Computed values

We ran MS2 on InZnRuZr (space group F-43m) (at the lattice parameters of ZrCoZnIn) and found that its DOS near E_F (about ±0.2 eV) is 0.804 states/eV per atom and its mean Fermi velocity ⟨v_F⟩ is 3.224 10⁵ m/s.
We ran DFT (PBEsol) on Cu2Ag2Co (space group I4/mmm) (+2% (001) biaxial strain) (remark: doubtful) and found that its MAE (positive for easy axis) is 0.020 meV atom⁻¹ and its K_u is 0.234 MJ/m³.
We ran r2SCAN+U on AlCrSbO6 (space group P42nm) (remark: without LO-TO splitting) and found that its ω_max(Γ) is 808 1/cm.
When AlLaSi2 (space group P-3m1) is calculated with rev-vdW-DF2, the volume is 21.8 Å^3/atom. When it is measured, the volume is 21.80 Å³/atom (diffraction).
We ran r2SCAN meta-GGA on Sc4Ni2Pd (space group R-3m) and found that its G is 36.5 GPa, its Young's modulus E is 96.9 GPa, its Poisson ratio is 0.33, its mass density is 5.30 g/cm³, its bulk modulus under hydrostatic loading is 93.4 GPa and its A^U is 1.0.
When ScAgSrSe3 (space group C2/m) is calculated with r2SCAN meta-GGA, the stiffness coefficient c46 is 0.5 GPa.
We ran r2SCAN+rVV10 on trigonal SrMg2Bi2 (0001) with a trigonal PtS2 (0001) overlayer and found that its work of separation (WoS) is 0.56 J/m^2 and its minimum interfacial distance is 2.58 Å.
We ran r2SCAN+D3(BJ) on C2H6Zn (space group P2_1/c) (remark: doubtful) and found that its directionally averaged hole effective mass (harmonic mean) is 1.732 m0.